Simulation summary

We ran r²SCAN on Mg3Ti3In2 intermetallic [Pm, #6] and found that its hull distance is 51 meV/atom, its cohesive energy Ec is 3.10 eV per atom, its density of states at the Fermi energy is 0.46 per eV per atom, its Sommerfeld constant without mass enhancement is 8.72 mJ/(mol K²) and its mass per unit volume is 4.69 g/cc.
We ran GGA-PBEsol on BLuO3 [Pmmn, #59] and found that its frequency of the lowest Γ-point optical mode (negative values denote imaginary frequencies) is 84.51 1/cm, its orientation-averaged linear thermal expansion coefficient αL(300 K) is 3.971 10⁻⁶/K, its Grüneisen parameter at room temperature is 0.685, its constant-pressure heat capacity at room temperature is 83.75 J/(mol K) and its entropy at 298.15 K is 93.10 J/(mol K). Experiment gives BLuO3 (R-3c) a linear thermal expansion coefficient of 11.69 10⁻⁶/K (along c, 293 K, high-temperature powder XRD).
When ZrIrCoAl intermetallic [F-43m, #216] (-1.2% isotropic strain within the (001) plane) is calculated with PBEsol+DMFT, the γel is 20.052 mJ/(mol K²).
When Ba17Sr12 [R3m] is calculated with r²SCAN, the hull distance is 31 meV/atom, the cohesive energy Ec is 1.92 eV per atom, the density of states at the Fermi energy is 0.94 per eV per atom, the Sommerfeld constant without mass enhancement is 64.4 mJ/(mol K²) and the mass per unit volume is 2.99 g/cc.